DFT results

Compound  Space group  Case  Theory  Calculated band gap [eV]  measured
Ag24TaO4(PO4)7  I23  -  r²SCANh  1.50  -
1T-PtS2  P-3m1  -  LAK  1.33  band gap = 0.7 eV (powder, quoted from Hulliger)
Sc2Ni2Pt  P4/mbm  -  r2SCAN meta-GGA  0.00  -
Ag2CrTe4  Imma  -  r²SCAN+rVV10  0.00  -
Hg12SnF7  P1  -  r²SCAN+rVV10  0.00  -
Li2MnI5  Cm  -  HSE06 hybrid DFT  0.58  -
C8H18N2Te4  C2/m  -  HSE06+D3(BJ)  1.28  -
TiPtSi  P63mc  on the lattice of TiCoSi  r2SCAN meta-GGA  0.00  -